| Crystal | Symmetry | System | Functional | Average volume per atom [Å³/atom] | expt. |
|---|---|---|---|---|---|
| trigonal vanadium(II) bromide (VBr<sub>2</sub>) | P-3m1 | - | r²SCAN+rVV10 | 26 | - |
| Ca4N2Cl | R-3m | - | r²SCAN+rVV10 | 21 | - |
| wolframite-type nickel tungstate | - | parallel spin configuration | r²SCAN | 11 | NiWO4 (P2/c): volume = 10.65 Å³/atom (diffraction) |
| half-Heusler LiAlGe | - | - | GGA-PBEsol | 18 | volume = 17.81 Å³/atom (293 K, diffraction) |